{"formula": "In3Al3AsP5", "sg": "Cm", "xc": "PBEsol", "cell volume per atom [Å3/atom]": 23.2}
{"formula": "LiZn2Al", "sg": "P-3m1", "xc": "r2SCAN", "density [g/cm3]": 4.59, "energy above the convex hull of competing phases [meV/atom]": 103, "cohesive energy [eV atom⁻¹]": 2.08, "electronic density of states at the Fermi level N(EF) [per eV per atom]": 0.25}
{"formula": "CsKKr4Te", "sg": "P-6m2", "xc": "r2SCAN", "ΔHf [eV atom⁻¹]": -0.40}
{"formula": "BaGaSn", "sg": "P63/mmc", "case": "wavelength: 1064, thickness: 10", "xc": "PBEsol, for the best-conducting or the mean polarisation", "energy of the first plasmon for the polarisation of highest conductivity or averaged over polarisations [eV]": 10.63}
{"formula": "TiCrGe", "sg": "P-62m", "xc": "PBE", "ΔHf [eV atom⁻¹]": -0.39}
{"formula": "hexagonal NbB2", "case": "-0.5% [0001] uniaxial strain", "xc": "PBEsol", "phonon-induced electrical resistivity parallel to the basal plane at 300 K [μΩ cm]": 8.548, "ρph(300 K) along c [μΩ cm]": 8.102, "λe-ph": 0.686, "electron mean free path at 300 K [nm]": 7.874, "experiment": "unstrained NbB2 (C32, hexagonal, P6/mmm): resistivity 12 μΩ cm; unstrained NbB2 (P6/mmm): resistivity 12 μΩ cm (295 K, handbook value), electron–phonon coupling constant 0.36 (polycrystal, by McMillan's formula, McMillan formula from calorimetric Tc and Debye temperature)"}
{"formula": "InAlSb2", "sg": "P3m1", "xc": "HSE06@PBE", "calculated band gap [eV]": 1.09}
{"formula": "NdNbO4", "sg": "P21/c", "xc": "r2SCAN", "ε∞": 4.87, "lowest optical phonon frequency ω_opt(Γ) [1/cm]": 60, "highest optical phonon frequency for q → 0 including the nonanalytic term [1/cm]": 843, "average polar-mode frequency ⟨ω⟩ [1/cm]": 182}
{"formula": "LuCu5S4", "sg": "Pmn21", "xc": "r2SCAN", "density [g/cm3]": 5.95, "cohesive energy [eV atom⁻¹]": 4.27, "experiment": "LuCu5S4 (hexagonal Cu5RTe4 type): density 5.6 g/cm³ (X-ray density)"}
{"formula": "LiCa2Mg3", "sg": "P63/mmc", "xc": "r2SCAN", "magnetic moment per atom [μB/atom]": 0.00}
{"formula": "SmTiTaO6", "sg": "Pna21", "xc": "r2SCAN", "remark": "without LO-TO splitting", "highest optical phonon frequency at Γ [1/cm]": 857}
{"formula": "CdI2", "case": "2D form", "xc": "r2SCAN", "calculated Eg^dir [eV]": 3.178}
{"formula": "MgB2O4", "sg": "P21/c", "xc": "r2SCAN", "cell volume per atom [Å3/atom]": 9.3}
{"formula": "ullmannite-type BiIrSe", "case": "spin-restricted", "xc": "r2SCAN", "cell volume per atom [Å3/atom]": 21.3}
{"formula": "LuNbN2", "sg": "P63/mmc", "xc": "HSE06", "calculated smallest direct gap [eV]": 0.74}
{"formula": "YThB2N2", "sg": "Amm2", "xc": "r2SCAN", "r2SCAN square-wire resistivity ρ (w = 8 nm, T = 300 K) [μΩ cm]": 16.7}